Calculated properties

Q: What does DFT-PBEsol give for Ir2 Ta1 Zn1 (I4/mmm)?
A: The average volume per atom is 14.6 Å^3/atom.

Task: estimate the DFT-PBEsol result for frankdicksonite (BaF2) (uniaxially strained by +2.4% along [001]).
Answer: average volume per atom 19.7 Å^3/atom
As measured, unstrained BaF2 (Fm-3m) has a volume of 19.86 Å³/atom (diffraction).

Q: What does DFT (LDA) give for Heusler TiCu2In?
A: The average volume per atom is 14.1 Å^3/atom.
Experimentally, it has a volume of 15.05 Å³/atom (diffraction).

Task: estimate the hybrid DFT (HSE06) result for NaLu(SeO4)2 (C2/m).
Answer: average volume per atom 15.7 Å^3/atom